{"compound": "ordered KCl0.5Br0.5", "space_group": "R-3m", "method": "GGA-PBEsol", "static dielectric constant": 5.3}
{"compound": "rock-salt titanium carbide", "method": "GGA-PBE", "volume [Å³/atom]": 10.2, "lab value": "volume 10.13 Å³/atom (diffraction)"}
{"compound": "SbTeI", "space_group": "P3m1", "method": "an independent-particle absorption spectrum (r2SCAN+rVV10, shifted to HSE06's gap)", "limiting solar efficiency of a film 100 nm thick [%]": 26.4, "birefringence at 589 nm": 0.428, "refractive index at 589 nm": 4.49, "theoretical height of the onset of absorption above the band gap [eV]": 0.04}
{"compound": "Hg2BO3", "space_group": "P-1", "method": "r2SCAN+D4", "theoretical band gap [eV]": 2.29}
{"compound": "Sr2BN2Br", "space_group": "R-3m", "method": "GGA-PBEsol", "static dielectric constant": 7.8}
{"compound": "BeGeN2", "space_group": "Pna2_1", "method": "r²SCAN", "density [g/cm³]": 4.96, "energy above competing phases [meV/atom]": -161, "cohesive energy [eV/atom]": 5.08}
{"compound": "Li4ThGe2", "space_group": "R-3m", "system": "temperature: 300", "method": "a constant relaxation time in r2SCAN with spin-orbit coupling", "Seebeck coefficient without doping at 300 K [μV/K]": -7}
{"compound": "SrCa2F6(10-10) surface", "space_group": "P-3m1", "system": "6.8 Å thick film", "method": "PW91", "surface electron affinity [eV]": 0.89}
{"compound": "LaMg2Ni", "space_group": "Cmcm", "method": "GGA-PBE", "shear modulus [GPa]": 22, "Young's modulus [GPa]": 57}
{"compound": "CdCl2-type cadmium bromide", "space_group": "R-3m", "system": "ultrathin sheet, 2-layer-thick film", "method": "r2SCAN+D3(BJ)", "cleavage energy [J/m2]": 0.20}
{"compound": "CaZn(SeCN)4", "space_group": "P1", "method": "r²SCAN", "magnetic moment [μB/atom]": 0.00}
{"compound": "rock-salt magnesium sulfide", "method": "PW91", "theoretical band gap [eV]": 2.83}
{"compound": "rhombohedral barium titanate", "system": "biaxially strained by +0.5% in the (0001) plane", "method": "PET-OMAD-S+D3(BJ) (machine-learned potential)", "volume [Å³/atom]": 12.5, "lab value": "unstrained BaTiO3 (R3m): volume 12.83 Å³/atom (diffraction)"}
{"compound": "alpha-rubidium azide", "method": "r2SCAN+rVV10", "magnetic moment [μB/atom]": 0.00}
{"compound": "ZnAlSbTe", "space_group": "Cm", "method": "r²SCAN", "density [g/cm³]": 4.88, "energy above competing phases [meV/atom]": 26, "cohesive energy [eV/atom]": 2.86}
{"compound": "Na2SrTa2O7", "space_group": "I4/mmm", "method": "r²SCAN", "density-of-states mass of the electrons [mₑ]": 1.19, "electron mass in the lightest direction [mₑ]": 0.31, "electrons' distance to the next band at their edge [eV]": 0.10, "density-of-states mass of the holes [mₑ]": 4.68, "hole mass in the lightest direction [mₑ]": 2.66, "hole mass in the heaviest direction [mₑ]": 7.72}
{"compound": "carbon (C)", "space_group": "Fd-3m", "system": "at a pressure of 6 GPa", "method": "GGA-PBEsol", "remark": "without LO-TO splitting", "highest zone-center phonon [cm-1]": 1323, "lab value": "C (diamond, Fd-3m) at ambient pressure: highest zone-centre phonon 1332 cm⁻¹ (single crystal, Raman)"}
{"compound": "K2CrO3", "space_group": "Cmc2_1", "method": "r2SCAN+U", "density [g/cm³]": 2.72}
{"compound": "sodium azide (NaN3)", "space_group": "R-3m", "method": "GGA-PBEsol", "hole mass (harmonic mean over directions) [m_e]": 2.232, "elastic constant C11 [GPa]": 34.61, "elastic constant C12 [GPa]": 12.63, "elastic constant C13 [GPa]": 20.28, "elastic constant C33 [GPa]": 94.39}
{"compound": "Ca2MnSbO6", "space_group": "P-1", "method": "r²SCAN", "magnetic moment [μB/atom]": 0.00}
{"compound": "Lu2InN3", "space_group": "P-3m1", "method": "GGA-PBEsol", "bulk modulus [GPa]": 183}
{"compound": "BiCrSe3", "space_group": "Pnma", "method": "r2SCAN+rVV10", "remark": "the magnetic order is undecided", "largest atomic moment [μB]": 2.92, "magnetisation [T]": 0.29, "lead of parallel spins over the best other order [meV per magnetic atom]": 1}
{"compound": "TlSiH2Br", "space_group": "P2_1/m", "method": "DD-RSH-CAM with spin-orbit coupling", "theoretical band gap [eV]": 3.38}
{"compound": "SrRu2Si2", "space_group": "I4/mmm", "method": "r²SCAN", "spin polarisation of the current, negative for the minority spin [%]": 0.0}
{"compound": "WAl4", "space_group": "Im-3m", "method": "r²SCAN", "magnetic moment [μB/atom]": 0.00}
{"compound": "AlBN2", "space_group": "P3m1", "system": "at a pressure of 4 GPa", "method": "HSE06@PBE", "theoretical smallest direct gap [eV]": 6.687}
{"compound": "galena (PbS)", "space_group": "Fm-3m", "method": "GGA-PBEsol", "remark": "doubtful", "mean Grüneisen parameter at 300 K": 2.315, "lab value": "Grüneisen parameter 2 (NaCl type)"}
{"compound": "CuTlTe2", "space_group": "I-42d", "method": "PET-OMAD-S (machine-learned potential)", "volume [Å³/atom]": 30.8}
{"compound": "KCuO", "space_group": "I4/mmm", "method": "GGA-PBE", "energy above competing phases [meV/atom]": -60}
{"compound": "Ac2NiO4", "space_group": "I4/mmm", "system": "double counting: following, kelvin: 600", "method": "PBEsol+DMFT at 600 K, paramagnetic", "paramagnet's gap by DMFT [eV]": 1.5, "paramagnet's largest lasting local moment along one axis by DMFT [μB]": 1.8, "largest instantaneous local moment along one axis by DMFT [μB]": 1.90}
{"compound": "B1 yttrium nitride", "method": "PET-OMAD-S (machine-learned potential)", "longitudinal speed of sound in a polycrystal [km/s]": 7.301, "transverse speed of sound in a polycrystal [km/s]": 4.505, "elastic Debye temperature [K]": 609.5}
{"compound": "FeCrF6", "space_group": "R-3", "method": "HSE", "magnetic moment [μB/atom]": 0.25}